Computed values

Within DFT (r2SCAN), CaZr2Zn3 [P4/mmm] is found to have an absorption cross section per unit volume of a small sphere in water from 400 to 700 nm of 16 μm²/μm³ and an absorption cross section per unit volume of a small sphere in water from 700 to 1350 nm of 5.0 μm²/μm³.
Within DFT (r2SCAN), Ga2Se2Te [I4_1md] (-4.5% biaxial strain parallel to (110)) (remark: without LO-TO splitting) is found to have a highest phonon wavenumber at q = 0 (without LO–TO splitting) of 292 1/cm.
Hf5C4N [C2/m] was studied in r2SCAN, for the best-conducting or the mean polarisation (remark: above a zero of ε1 at 1.17 eV that is too damped to count), where its lowest plasmon excitation energy (polarization-averaged or polarized along the best-conducting direction) equals 16.78 eV.
Within DFT (r2SCAN), Co4Mn3Si [I4/mmm] is found to have a Co atomic magnetic moment μ(Co) of 1.11 μ_B and a Si atomic magnetic moment μ(Si) of -0.09 μ_B.
Tl3Ce3PaSe8 [R-3m] was studied in r2SCAN+rVV10, where its magnitude of ms(Ce) with SOC equals 1.00 μ_B, its magnitude of ms(Pa) with SOC equals 0.85 μ_B and its spin contribution to the total magnetic moment with SOC equals 3.90 μB per formula unit.
ZnIr3Y2Ge4 [P-4m2] was studied in DFT (r2SCAN), where its interband ε2 at 3 eV equals 10 and its interband ε2 at 5 eV equals 8.3.
Within LC-ωPBE, ScTl2InCl6 [R3] (+1.5% uniaxial strain along [1-100]) is found to have a calculated band-gap energy of 8.49 eV.
Within hybrid DFT (HSE06), V_Se in ordered AgInSe1.5S0.5 [C2] (Wyck. 4c, x/a = 0.24, y/b = 0.24, z/c = 0.24) is found to have a (0/2+) level relative to the valence band maximum of 0.33 eV and a (0/2+) level's depth below the conduction band minimum of 0.83 eV.
Within r2SCAN+rVV10, UCdSr2S5 [Cmc2_1] is found to have an E_hull of 31 meV/atom, an atomisation energy per atom of 4.83 eV per atom and a volumetric mass density of 5.16 g/cm3.
Within DFT (r2SCAN), ordered ZnS0.2Te0.1Se0.7 [P1] (closely spaced dopants) (remark: doubtful: the cell, or its vacuum, may be too small for this result) is found to have a defect pairing energy (negative when pairing is favourable) of -0.006 eV.
S substituting for P in Ca2Ni4PAs3 [P-4m2] (1 in 4) was studied in SG4, where its substitutional energy equals 0.06 eV.
Within PET-OMat-S (machine-learned potential), CuRuCaSi2 [I-4m2] is found to have an E_form of -0.50 eV per atom.
GaN (-1.2% strain applied along the [11-20] axis) was studied in PET-OMat-S (machine-learned potential), where its mean atomic volume equals 11.7 A^3/atom. Measurements on unstrained GaN (P63mc) find a volume of 11.52 Å³/atom (diffraction).
Within r2SCAN+rVV10, R-3m MoB2(01-12) on P-3m1 HfS2(0001) (remark: this method failed a lab check: work of separation) is found to have an interface separation energy of 1.13 J m⁻².
Within r2SCAN+rVV10, C10H13BiCl2O2 [P-1] is found to have a CBM effective mass of 7.70 m_0.
Within DFT (r2SCAN), GdKTe2O8 [Cmcm] is found to have a Nv at room temperature of 8e+19 per cm³, a spacing between the uppermost valence band and the next one of like spin of 0.00 eV and a separation of the valence-band edges of the two spin channels of 0.04 eV.
Within DFT (r2SCAN), PtSi(110)/Si(111) contact with Bi dopant atoms on interfacial Si sites (areal density 1.3 × 10¹⁴ cm⁻²) (remark: an idealized interface; this method failed its lab check) is found to have an energy change on moving the impurity from bulk silicon to the interface of -1.46 eV, a segregation energy E_seg from the PtSi interior of -2.07 eV, a solute partitioning energy from silicon into PtSi of 0.61 eV and a ΔSBH for electrons (doped − undoped) of -0.03 eV.
Al4La3Si6 [P-3m1] was studied in DFT (r2SCAN), where its plasma energy ħω_p equals 3.75 eV, its Fermi-surface rms average of vF equals 6.03 ×10⁵ m/s, its electrical resistivity times electron MFP equals 22.7 ×10⁻¹⁶ Ω m², its minimum plasma energy ħω_p equals 1.10 eV, its ωp,max equals 4.52 eV and its ρλ product along the best axis equals 15.8 ×10⁻¹⁶ Ω m².
Within DFT (r2SCAN), CoPdSi2 [P21] is found to have a volumetric mass density of 7.511 g/cm3, an average nearest-neighbor distance of 2.380 Å, a lattice constant a of 4.598 Å, a cell length b of 4.620 Å, a lattice constant c of 4.614 Å and an angle β between the conventional lattice vectors a and c of 91.95 degrees.
Within r2SCAN+rVV10, SrBa3S [Pm-3m] is found to have a mean atomic volume of 51.1 A^3/atom.
Mn2PdTe4 [C2/m] was studied in DFT (r2SCAN), where its maximum spin moment within an atomic sphere equals 3.97 μ_B.
Within HSE06+D3, SbAsS3 [Pnma] is found to have a mean atomic volume of 22.1 A^3/atom.
NdKTe4 [P4/nbm] was studied in r2SCAN+rVV10 shifted to the HSE06 gap, where its refractive index at 589 nm (E ⊥ c) equals 4.67 and its refractive index along the c axis at 589 nm equals 2.67.
Within r2SCAN+rVV10, C9H20Cl4N4O2Si [P2_1] is found to have a mean atomic volume of 10.2 A^3/atom.
V_Mg in BeMgSi2P4 [I-4] was studied in hybrid DFT (HSE06) (remark: further charges may be stable), where its (3+/4+) level relative to the valence band maximum equals 0.30 eV, its (3+/4+) level's depth below the conduction band minimum equals 1.68 eV, its (2+/3+) level relative to the valence band maximum equals 0.34 eV, its (2+/3+) level's depth below the conduction band minimum equals 1.64 eV, its (0/2+) level relative to the valence band maximum equals 0.73 eV and its (0/2+) level's depth below the conduction band minimum equals 1.25 eV.
Within DFT (r2SCAN), Cd3Na2Cl8 [R-3m] is found to have an ε∞ (r2SCAN) of 2.83.
BaCm2O4 [Pnma] was studied in DFT (r2SCAN), where its total moment μ_tot equals 0.00 μB per formula unit.
Within DFT (r2SCAN), K2CrMoN4 [P1] is found to have an electron mass 5° off the [101] direction of 0.75 m_0, an electron mass 18° off the [1−10] direction of 0.89 m_0 and an electron mass 19° off the [11−1] direction of 1.2 m_0.
Within r2SCAN+SOC, TiKPSe5 [C2/m] (remark: The undoped crystal's own electrons and holes change the coefficient by 10 μV/K or more up to 10¹⁹ per cm³ at 900 K, and the second set's often at heavier doping and lower temperature too. Those values hang on the gap, and on giving electrons and holes the same relaxation time. r2SCAN usually makes a gap too narrow. HSE06 gives these bands a gap of 1.63 eV) is found to have an intrinsic carrier density at 600 K of 1.8e+16 per cm³ and an intrinsic carrier density at 900 K of 9.8e+17 per cm³.
Within r2SCAN+rVV10 shifted to the HSE06 gap, C18H14ClP [P-1] is found to have an optical absorption edge at 1 μm⁻¹ (direct transitions only) of 4.20 eV, a calculated onset–gap separation (E_onset − E_gap) of 0.03 eV, an optical absorption edge at 10 μm⁻¹ (direct transitions only) of 4.26 eV, a direct absorption coefficient at 589 nm of 0.00 per μm and a photovoltaic efficiency limit of a 0.5 μm film from direct optical transitions of 0.0 %.
Within DFT (r2SCAN), BiAg3S3 [P2_1/c] is found to have a calculated minimum vertical gap between the valence and conduction bands of 1.51 eV and a calculated band gap including spin-orbit coupling of 1.19 eV.
Within PBEsol+DMFT, SnCoLa2 [R3m] is found to have a highest long-lived on-site d-electron moment in the paramagnetic (PM) phase of 0.291 μ_B, a largest unscreened (instantaneous) d-shell local moment of 1.517 μ_B and a quasiparticle mass renormalisation of 1.220.